Calculated properties

TaW$_{2}$CN$_{2}$ (P-6m2, hexagonal) | DFT-PBEsol | K$_{0}$: 394 GPa
Li$_{2}$ScNbSn$_{2}$ (P-3m1, trigonal) | DFT (r2SCAN) | K$_{0}$: 80 GPa
half-Heusler HfPtGe (F-43m) | PET-OMAD-S (machine-learned potential) | K$_{0}$: 157 GPa
Ti$_{2}$VCN$_{2}$ (I4/mmm, tetragonal) | DFT-PBEsol | K$_{0}$: 303 GPa
SrPd2P2 (Fmmm) | DFT-PBEsol | K$_{0}$: 118 GPa
KAg$_{3}$Cl$_{4}$ (Pm-3m, cubic) | PET-OMAD-S (machine-learned potential) | K$_{0}$: 43 GPa
Ti$_{2}$TaRu$_{3}$ (P4/mmm, tetragonal) | DFT (r2SCAN) | K$_{0}$: 240 GPa
MgSO$_{4}$ (Cmcm, orthorhombic) | DFT-PBE | K$_{0}$: 65 GPa [observed: bulk modulus = 64.11 GPa (neutron powder diffraction to 6.4 GPa at room temperature)]
Lu$_{3}$TiH$_{8}$ (Pm-3m, cubic) | DFT-PBE | K$_{0}$: 100 GPa
ferroelectric LiNbO$_{3}$ (R3c, rhombohedral), under an applied pressure of 16 GPa | DFT-PBEsol | K$_{0}$: 179 GPa [observed: LiNbO3 (R3c) at ambient pressure: bulk modulus = 112 GPa]
breithauptite (NiSb) (P63/mmc) | DFT-PBEsol | K$_{0}$: 130 GPa
TaNbP2 (P4/mmm) | MACE-MPA-0 (machine-learned potential) | K$_{0}$: 177 GPa